MgPt2Ga in Fm-3m by WC => density of states within about 0.2 eV of the Fermi level 0.436 states/eV per atom, mean Fermi velocity 7.944 10⁵ m/s
Cu₃Zn₄ in No. 139 by GGA-PBEsol => density of states within about 0.2 eV of the Fermi level 0.225 states/eV per atom
NiCuLa₂Sb₂ in No. 187 by LDA => density of states within about 0.2 eV of the Fermi level 0.888 states/eV per atom
Ru₂HfSc₂ in No. 164 by HSE => density of states within about 0.2 eV of the Fermi level 0.507 states/eV per atom, shear modulus (Hill average) 35.02 GPa, Young's modulus (Hill average) 95.93 GPa, elastic constant C11 184.6 GPa, elastic constant C12 98.38 GPa, elastic constant C13 105.9 GPa
Ni₅Pt₆Mo, film with its surfaces parallel to the (001) planes, about 11 Å thick ({110} on the underlying tetragonal axes) by r²SCAN => density of states within about 0.2 eV of the Fermi level 0.839 states/eV per atom, spin polarisation near the Fermi level -43.49 %, largest spin moment on one atom 0.863 μB
BiAuPd₅ in No. 123 by r²SCAN => density of states within about 0.2 eV of the Fermi level 0.605 states/eV per atom, shear modulus (Hill average) 36.22 GPa, Young's modulus (Hill average) 100.2 GPa, elastic constant C11 168.0 GPa, elastic constant C12 121.7 GPa, elastic constant C13 132.9 GPa
TiZrSe₂Te₂ in No. 156, at 1.5 GPa by rev-vdW-DF2 => density of states within about 0.2 eV of the Fermi level 0.377 states/eV per atom
Ta2Nb2CN in P3m1 by r2SCAN+rVV10 => density of states within about 0.2 eV of the Fermi level 0.383 states/eV per atom
elemental ruthenium (Ru), +1.12% shear strain between [1-100] and [0001] by BEEF-vdW => density of states within about 0.2 eV of the Fermi level 0.881 states/eV per atom, mean Fermi velocity 6.072 10⁵ m/s, energy relative to the unstrained cell 0.980 meV/atom, shear stress 2.027 GPa
In₅PAs₄ in No. 166 by r²SCAN (remark: doubtful) => density of states within about 0.2 eV of the Fermi level 0.465 states/eV per atom
alpha-AuTi by GGA-PBEsol => density of states within about 0.2 eV of the Fermi level 0.519 states/eV per atom, mean Fermi velocity 4.037 10⁵ m/s, Drude plasma energy (mean over directions) 4.021 eV, Drude plasma energy (in the basal plane) 4.432 eV, Drude plasma energy (along c) 3.038 eV, resistivity times mean free path, ρλ (mean over directions) 13.79 10⁻¹⁶ Ω m²
Mg4AgGa5 in P4/mmm, (110) surface, 6.3 Å film by r2SCAN+SOC => density of states within about 0.2 eV of the Fermi level 0.414 states/eV per atom
Nb₂FeS₆ in No. 12, ultrathin sheet, 2 layers by r²SCAN => density of states within about 0.2 eV of the Fermi level 0.182 states/eV per atom, spin polarisation near the Fermi level -14.00 %, largest spin moment on one atom 2.524 μB
alpha-elemental chromium, +1% biaxial strain in the (001) plane, other dimensions held by OFR2 => density of states within about 0.2 eV of the Fermi level 0.667 states/eV per atom, mean Fermi velocity 5.331 10⁵ m/s, energy relative to the unstrained cell 4.624 meV/atom, mean in-plane stress, positive in tension 6.651 GPa
Mg₂B in No. 164 by LDA => density of states within about 0.2 eV of the Fermi level 0.306 states/eV per atom
BaMnSi in P4/nmm by rSCAN => density of states within about 0.2 eV of the Fermi level 0.730 states/eV per atom, spin polarisation near the Fermi level -22.51 %, largest spin moment on one atom 3.720 μB
Cu3Au-type Pt₃Cr, +3% biaxial strain in the (110) plane, other dimensions held by WC => density of states within about 0.2 eV of the Fermi level 1.312 states/eV per atom, mean Fermi velocity 3.021 10⁵ m/s, spin polarisation near the Fermi level 56.19 %, largest spin moment on one atom 2.790 μB; vs measured: unstrained Pt3Cr (Pm-3m): ordered moment = 2.88 μB (for Cr, polarized neutron diffraction)
Ti3MoAl2 in P-3m1, (10-10) surface, 3.9 Å film by r²SCAN => density of states within about 0.2 eV of the Fermi level 1.214 states/eV per atom
Zn₄FeSc₂Ge₂ in No. 139, on the lattice of Sc2FeAl4Ge2 by r²SCAN => density of states within about 0.2 eV of the Fermi level 0.398 states/eV per atom, spin polarisation near the Fermi level -18.40 %, shear modulus (Hill average) 47.75 GPa, Young's modulus (Hill average) 122.0 GPa, elastic constant C11 156.8 GPa, elastic constant C12 30.72 GPa
Zr5MoSi4 in P4/m by r²SCAN => density of states within about 0.2 eV of the Fermi level 0.450 states/eV per atom
AlCr in No. 221 by AM05 (remark: not the ground state) => density of states within about 0.2 eV of the Fermi level 0.543 states/eV per atom, mean Fermi velocity 3.661 10⁵ m/s, spin polarisation near the Fermi level -23.54 %, largest spin moment on one atom 2.515 μB
NiScMg(110) surface in No. 123, 9.0 Å film by GGA-PBEsol => density of states within about 0.2 eV of the Fermi level 0.743 states/eV per atom
W₂NbTaC₂ in No. 156 by LDA => density of states within about 0.2 eV of the Fermi level 0.343 states/eV per atom
Ge₂Si in No. 194, on the lattice of Ni2Si by revTPSS => density of states within about 0.2 eV of the Fermi level 0.368 states/eV per atom
Cu4ZnAl in C2/m, +1.5% biaxial strain in the (100) plane by r²SCAN (remark: doubtful: it relaxed to a cell whose proportions differ from the given one's by over 8%) => density of states within about 0.2 eV of the Fermi level 0.255 states/eV per atom, energy relative to the unstrained cell 2.690 meV/atom, mean in-plane stress, positive in tension 2.549 GPa
Mo₂W₄HfTa in No. 115 by r2SCAN+D3(BJ) => density of states within about 0.2 eV of the Fermi level 0.545 states/eV per atom
Au₂ScY₂(100) surface in No. 127, 11.9 Å film by r2SCAN+SOC => density of states within about 0.2 eV of the Fermi level 1.015 states/eV per atom
Rh₈RuOs in No. 10, -2% biaxial strain in the (100) plane by LDA (remark: doubtful: the average over energy may be far from the value at the Fermi level itself, and can even change the other way) => density of states within about 0.2 eV of the Fermi level 1.128 states/eV per atom
Cd3S2Se in Immm by rVV10 => density of states within about 0.2 eV of the Fermi level 0.188 states/eV per atom
Ga₂CuRu in No. 123, on the lattice of RuIrGa2 by AM05 => density of states within about 0.2 eV of the Fermi level 0.475 states/eV per atom, mean Fermi velocity 5.551 10⁵ m/s
PtBaS in No. 194 by HSE => density of states within about 0.2 eV of the Fermi level 0.039 states/eV per atom
Cu6Si in R-3m by GGA-PBEsol => density of states within about 0.2 eV of the Fermi level 0.285 states/eV per atom